cubic ReO3 in Pm-3m
functional: PBEsol
remark: without LO-TO splitting
highest-frequency Γ mode without LO–TO splitting: 699 cm⁻¹

BeAl2Se4 in Fd-3m
functional: r2SCAN+rVV10
mass per unit volume: 4.63 g/cm^3
energy above the lowest-energy combination of other phases: 46 meV/atom
E_coh per atom: 4.11 eV per atom

AgNO3 in R3c
functional: DD-RSH-CAM with spin-orbit coupling
calculated band gap Eg: 5.67 eV

OsO2F in C2221
functional: r2SCAN+rVV10
mass per unit volume: 8.97 g/cm^3
E_coh per atom: 5.15 eV per atom
density of states at the Fermi energy: 0.109 per eV per atom

Hf2ZrSe6 in C2/m, neutral vacant Hf site, 27-site supercell
functional: PBE+D3(BJ)
remark: doubtful: the cell, or its vacuum, may be too small for this result
total magnetic moment per cell: 0.388 Bohr magnetons
highest spin moment of any atom: 0.046 Bohr magnetons

RbPdCrF6 in F-43m
functional: r2SCAN+U fit to orders, Monte Carlo
Curie point from a fit to magnetic orderings: 154 K

cubic Laves phase PuNi2 in Fd-3m
functional: PBE
formation enthalpy: -0.28 eV per atom

Cs3BaBr5 in C2/c
functional: HSE06
calculated band gap Eg: 5.45 eV

V2Bi in I4/mmm
functional: r2SCAN
formation enthalpy: -0.04 eV per atom

Au in Im-3m
functional: PBEsol
cell volume per atom: 17.0 Å³ per atom
measured: Au (Fm-3m): volume = 16.88 Å³/atom (293 K, diffraction)

ScYAlN3 in P3m1
functional: PBEsol
remark: doubtful: the gap is so narrow that the bands may be inverted
hole effective mass mh* harmonically averaged over directions: 0.423 m_e

half-Heusler TaFeSb
functional: PBEsol
remark: without LO-TO splitting
highest-frequency Γ mode without LO–TO splitting: 278 cm⁻¹